Simulation summary

| formula | space group | method | result | experiment |
|---|---|---|---|---|
| Y-Cu compound YCu2 | Imma, #74 | optB86b-vdW | elastic stiffness c33 131 GPa; elastic stiffness c44 17.4 GPa; elastic stiffness c66 18.5 GPa | - |
| wurtzite cadmium(II) selenide | P63mc, #186 | optB86b-vdW | elastic stiffness c33 77.2 GPa; elastic stiffness c44 11.3 GPa; elastic stiffness c66 12.4 GPa | C33 = 83.6 GPa (single crystal, 298 K), C44 = 13.4 GPa (hexagonal, single crystal, 298 K), C66 = 14.4 GPa (wurtzite, single crystal) |
| wurtzite beryllium monoxide | P63mc, #186 | revPBE+D3 | elastic stiffness c33 485 GPa; elastic stiffness c44 141 GPa; elastic stiffness c66 160 GPa | C33 = 494 GPa (bromellite, 298 K), C44 = 147.7 GPa (single crystal, 300 K), C66 = 167 GPa (hexagonal) |
| BiLaO2S | P3m1, #156 | DFT (PBEsol) | elastic stiffness c33 158.7 GPa; elastic stiffness c44 54.10 GPa; Poisson's ratio (Voigt–Reuss–Hill average) 0.318; isotropic aggregate VP 4.779 km s⁻¹; S-wave velocity of the polycrystalline material 2.470 km s⁻¹; Debye characteristic temperature from elastic data 310.1 K | - |